DFT results

## ZnSe–7% ZnS solid solution with 10^16.35 cm⁻³ N doping, grown at 1000 °C (anion share 0.18)
Our DFT code (r2SCAN) results
log₁₀(p/cm⁻³): 16.36
μ − μ_sat: -0.897 eV

## MgNiB (Pnma, No. 62)
DFT-r2SCAN results
hyperbolic window width ΔE: 0.00 eV
CIELAB chroma C*ab: 2
lightness index L*: 81
color coordinate a*: 2
b* value: 1
smallest eigenvalue of the plasma frequency tensor: 3.54 eV

## MoS₂–45% WS₂ solid solution with 10^20.7 cm⁻³ Nb doping, grown at 900 °C (anion share 0.4)
VASP (PBEsol with hybrid band edges) results
log₁₀(p/cm⁻³): 20.70
acceptor ionization energy: 0.181 eV
log₁₀ of the solute saturation concentration in cm⁻³: 20.28
μ − μ_sat: 0.431 eV

## CsCl-type cobalt monosilicide
DFT-PBE results
formation enthalpy: -0.39 eV per atom
experimental value: CoSi (FeSi type, P213): formation enthalpy -24 kcal/mol

## CdHgZn3Se5 (Imm2)
PET-MAD-S 1.6 (machine-learned potential) results
Hill shear modulus: 22.58 GPa
E_VRH: 59.58 GPa
polycrystalline Poisson's ratio ν (Hill average): 0.320
vL (polycrystal): 3.779 km/s
transverse sound velocity vt of the polycrystalline aggregate: 1.946 km/s
elastic-constant Debye temperature TD: 221.3 K

## Ac₂MgTl (Fm3̄m, No. 225)
DFT-PBE results
volume per atom: 35.2 Å^3/atom

## zinc-blende GaAs (F-43m)
DFT-PBEsol results
hole effective mass mh* harmonically averaged over directions: 0.060 mₑ
experimental value: hole mass 0.45 m_e (300 K)

## Dy3Al2 (P42/mnm), no spin
DFT-PBE results
calculated density: 6.99 g/cm^3
DOS(EF): 1.03 per eV per atom
experimental value: Dy3Al2 (phase not stated): density 7.135 g/cm³ (X-ray density)

## WMoS4 (P-3m1)
HSE06@PBE results
computed minimum direct band gap: 2.200 eV
experimental value: WMoS4 (alloy, P63/mmc): smallest direct gap 1.92 eV (80 K, reflectance)

## TlCuMnS₂ (I4̄m2, No. 119)
DFT-r2SCAN results
formation enthalpy: -0.68 eV per atom

## perovskite KCuF3 (I4/mcm)
PBEsol+U, of the electrons alone, at long wavelengths results
double refraction: 0.065
n: 1.626

## La₃CuGeS₇ (P6₃, No. 173)
r2SCAN, for one domain at 0 K results
abs(d33): 14.0 pC/N

## InAl₂P₃ (I4̄m2, No. 119)
DFT-PBEsol results
minimum optical phonon frequency ω_min at the Γ point (imaginary modes negative): 84.54 1/cm
mean phonon thermal conductivity κph at a temperature of 300 K: 28.49 W m⁻¹ K⁻¹
lattice thermal conductivity κ⊥ (normal to c) at 300 K: 33.45 W m⁻¹ K⁻¹
direction-averaged lattice contribution to the thermal conductivity at 300 K with every element isotopically pure: 28.55 W m⁻¹ K⁻¹

## Mg₂PdGa (P6₃/mmc, No. 194)
DFT-PBEsol results
computed bandgap energy: 0.00 eV

## HfIr₆Ga (Fm3̄m, No. 225)
DFT-r2SCAN results
magnetic moment: 0.00 Bohr magnetons per atom

## AlN (P63/mmc), +1.5% uniaxial strain along [11-20]
DFT-PBEsol results
hole effective mass mh* harmonically averaged over directions: 0.670 mₑ
strain energy per atom: 3.063 meV atom⁻¹
longitudinal stress in uniaxial tension (+) or compression (−): 7.698 GPa